Formula & Space group & System & Theory & Remark & Result & measured \\
\hline
MgZrGe & Pnma & element: Ge & r2SCAN, harmonic & - & ratio of the lowest phonon gap's upper edge to its lower (1 if there is no gap) by r2SCAN 1.15; zero-point energy by r2SCAN 35.9 meV per atom; vibrational entropy at 298 K by r2SCAN 88.8 J/(mol K); mean frequency of Ge's vibrations by r2SCAN 165 cm⁻¹; mean force constant of Ge by r2SCAN 131 N/m; root-mean-square displacement of Ge along one axis at 0 K by r2SCAN 0.04 Å & - \\
pyrite FeS2 & Pa-3 & - & PBEsol & - & lowest optical phonon at the zone centre (negative if imaginary) 222.2 cm⁻¹; mean linear thermal expansion coefficient at 300 K 7.213 10⁻⁶/K; mean Grüneisen parameter at 300 K 1.498; heat capacity at constant pressure at 300 K 60.78 J/(mol K); entropy at 298.15 K 49.77 J/(mol K) & linear thermal expansion coefficient = 8.78 10⁻⁶/K (cubic, 298 K, X-ray camera), Grüneisen parameter = 1.47 (298 K, from measured expansion, compressibility, heat capacity), heat capacity = 64.2 J/(mol K) (323 K), standard entropy = 52.93 J/(mol K) (298 K) \\
LuAuAl intermetallic & No. 189 & element: Au & PBEsol, harmonic & - & ratio of the lowest phonon gap's upper edge to its lower (1 if there is no gap) by PBEsol 1.65; zero-point energy by PBEsol 26.5 meV per atom; vibrational entropy at 298 K by PBEsol 115.8 J/(mol K); mean frequency of Au's vibrations by PBEsol 92 cm⁻¹; mean force constant of Au by PBEsol 112 N/m; root-mean-square displacement of Au along one axis at 0 K by PBEsol 0.0324 Å & - \\
fcc elemental silver (Ag) & - & - & PET-OMAD-S (machine-learned potential) & - & mean linear thermal expansion coefficient at 300 K 16.89 10⁻⁶/K; mean Grüneisen parameter at 300 K 2.350; heat capacity at constant pressure at 300 K 25.11 J/(mol K); entropy at 298.15 K 40.65 J/(mol K) & linear thermal expansion coefficient = 19 10⁻⁶/K (>99% pure), Grüneisen parameter = 2.4 (close-packed), heat capacity = 25.9 J/(mol K) (average value), standard entropy = 42.6 J/(mol K) (fcc, 298 K) \\
Ni3InAs (nickel indium arsenide) & No. 187 & - & PBEsol, quasi-harmonic to first order, at constant pressure, with the electrons' part, if any & - & heat capacity at constant pressure at 300 K by PBEsol 123.5 J/(mol K) & - \\
fcc copper (Cu) & - & - & PET-OMAD-S (machine-learned potential) & - & mean linear thermal expansion coefficient at 300 K 15.73 10⁻⁶/K; mean Grüneisen parameter at 300 K 2.082; heat capacity at constant pressure at 300 K 24.20 J/(mol K); entropy at 298.15 K 31.74 J/(mol K) & linear thermal expansion coefficient = 16.7 10⁻⁶/K (293 K, selected literature value), Grüneisen parameter = 1.98 (298 K, from thermodynamic data), heat capacity = 24.8 J/(mol K) (fcc, 273 to 373 K), standard entropy = 33.15 J/(mol K) (native copper, 298 K) \\
Heusler HfNi2Al & Fm-3m & - & PBEsol & - & lowest optical phonon at the zone centre (negative if imaginary) 116.3 cm⁻¹; mean linear thermal expansion coefficient at 300 K 10.48 10⁻⁶/K; mean Grüneisen parameter at 300 K 1.890; heat capacity at constant pressure at 300 K 96.88 J/(mol K); entropy at 298.15 K 133.36 J/(mol K) & - \\
cadmium selenide (CdSe) & No. 36 & - & PBEsol & - & mean linear thermal expansion coefficient at 300 K 2.699 10⁻⁶/K; mean Grüneisen parameter at 300 K 0.299; heat capacity at constant pressure at 300 K 48.16 J/(mol K); entropy at 298.15 K 86.78 J/(mol K) & CdSe (P63mc): linear thermal expansion coefficient = 3.8 10⁻⁶/K (300 K); CdSe (wurtzite, P63mc): heat capacity = 49.6 J/(mol K) (298 K); CdSe (α, P63mc): standard entropy = 86.3 J/(mol K) (298.15 K, emf) \\
Ti3BPb & Pm-3m & - & PET-OMAD-S (machine-learned potential) & - & lowest optical phonon at the zone centre (negative if imaginary) 129.4 cm⁻¹; mean linear thermal expansion coefficient at 300 K 6.018 10⁻⁶/K; mean Grüneisen parameter at 300 K 1.019; heat capacity at constant pressure at 300 K 106.35 J/(mol K); entropy at 298.15 K 135.30 J/(mol K) & - \\
ordered Mg2Si0.5Ge0.5 & No. 123 & - & LDA & - & mean linear thermal expansion coefficient at 300 K 14.19 10⁻⁶/K; mean Grüneisen parameter at 300 K 1.360; heat capacity at constant pressure at 300 K 69.39 J/(mol K); entropy at 298.15 K 81.66 J/(mol K) & - \\
B2 LaCd & - & - & PBEsol & - & mean linear thermal expansion coefficient at 300 K 11.06 10⁻⁶/K; mean Grüneisen parameter at 300 K 1.145; heat capacity at constant pressure at 300 K 51.46 J/(mol K); entropy at 298.15 K 104.80 J/(mol K) & - \\
HfOs2P2 (hafnium osmium phosphide) & No. 164 & - & PET-OMAD, quasi-harmonic to first order, at constant pressure, on a structure that the potential relaxed and DFT didn't & - & heat capacity at constant pressure at 300 K by a learned potential 113.0 J/(mol K) & - \\
Zr5AlSb3 & P63/mcm & - & PBEsol, quasi-harmonic to first order, at constant pressure, with the electrons' part, if any & - & heat capacity at constant pressure at 300 K by PBEsol 216.9 J/(mol K) & - \\
Ba7CaNd4Zn24 intermetallic & No. 8 & - & a learned potential, harmonic, at constant volume, on a structure that the potential relaxed and DFT didn't & - & harmonic heat capacity at 298 K by a learned potential 878 J/(mol K) & - \\
Al2NP & No. 166 & - & PBEsol & - & lowest optical phonon at the zone centre (negative if imaginary) 223.9 cm⁻¹; mean linear thermal expansion coefficient at 300 K 15.64 10⁻⁶/K; thermal expansion coefficient across the c axis at 300 K 19.31 10⁻⁶/K; thermal expansion coefficient along the c axis at 300 K 8.309 10⁻⁶/K; mean Grüneisen parameter at 300 K 2.362; heat capacity at constant pressure at 300 K 86.64 J/(mol K) & - \\
IrHg2 intermetallic & No. 123 & - & PBEsol & - & lowest optical phonon at the zone centre (negative if imaginary) 68.93 cm⁻¹; mean linear thermal expansion coefficient at 300 K 8.341 10⁻⁶/K; thermal expansion coefficient across the c axis at 300 K 9.104 10⁻⁶/K; thermal expansion coefficient along the c axis at 300 K 6.815 10⁻⁶/K; mean Grüneisen parameter at 300 K 1.651; heat capacity at constant pressure at 300 K 74.76 J/(mol K) & - \\
BaHf(BO3)2 & R-3 & - & r2SCAN, quasi-harmonic to first order, at constant pressure & - & heat capacity at constant pressure at 300 K by r2SCAN 165 J/(mol K) & - \\
PtAl3 & P-6m2 & - & PBEsol & - & lowest optical phonon at the zone centre (negative if imaginary) 104.8 cm⁻¹; mean linear thermal expansion coefficient at 300 K 14.96 10⁻⁶/K; thermal expansion coefficient across the c axis at 300 K 16.79 10⁻⁶/K; thermal expansion coefficient along the c axis at 300 K 11.29 10⁻⁶/K; mean Grüneisen parameter at 300 K 2.019; heat capacity at constant pressure at 300 K 95.24 J/(mol K) & - \\
LaB2C2 & No. 140 & - & r2SCAN, quasi-harmonic to first order, at constant pressure & - & heat capacity at constant pressure at 300 K by r2SCAN 73.0 J/(mol K) & - \\
ordered ZnS0.5Te0.5 & No. 156 & - & PBEsol & - & lowest optical phonon at the zone centre (negative if imaginary) 47.87 cm⁻¹; mean linear thermal expansion coefficient at 300 K 8.068 10⁻⁶/K; thermal expansion coefficient across the c axis at 300 K 9.997 10⁻⁶/K; thermal expansion coefficient along the c axis at 300 K 4.210 10⁻⁶/K; mean Grüneisen parameter at 300 K 0.869; heat capacity at constant pressure at 300 K 47.24 J/(mol K) & - \\
TaH2 & Fm-3m & at: L & PBEsol, harmonic & - & ratio of the lowest phonon gap's upper edge to its lower (1 if there is no gap) by PBEsol 7.38; zero-point energy by PBEsol 165.5 meV per atom; vibrational entropy at 298 K by PBEsol 43.2 J/(mol K); harmonic heat capacity at 298 K by PBEsol 28.5 J/(mol K); lowest phonon at L (negative if imaginary) by PBEsol 93 cm⁻¹ & - \\
WSiSb & No. 12 & - & PET-OMAD, quasi-harmonic to first order, at constant pressure (on a structure that the potential relaxed and DFT didn't) & - & heat capacity at constant pressure at 300 K by a learned potential 69.6 J/(mol K) & - \\
LiNiH2 (lithium nickel hydride) & No. 123 & - & PBEsol & doubtful & mean linear thermal expansion coefficient at 300 K 21.98 10⁻⁶/K; mean Grüneisen parameter at 300 K 2.081; heat capacity at constant pressure at 300 K 58.72 J/(mol K); entropy at 298.15 K 47.72 J/(mol K) & - \\
gallium(II) selenide (GaSe) & No. 12 & - & r2SCAN+rVV10, harmonic, at constant volume & - & harmonic heat capacity at 298 K by r2SCAN 47.0 J/(mol K) & GaSe (P-6m2): heat capacity = 47.9 J/(mol K) (calorimetry 60-300 K) \\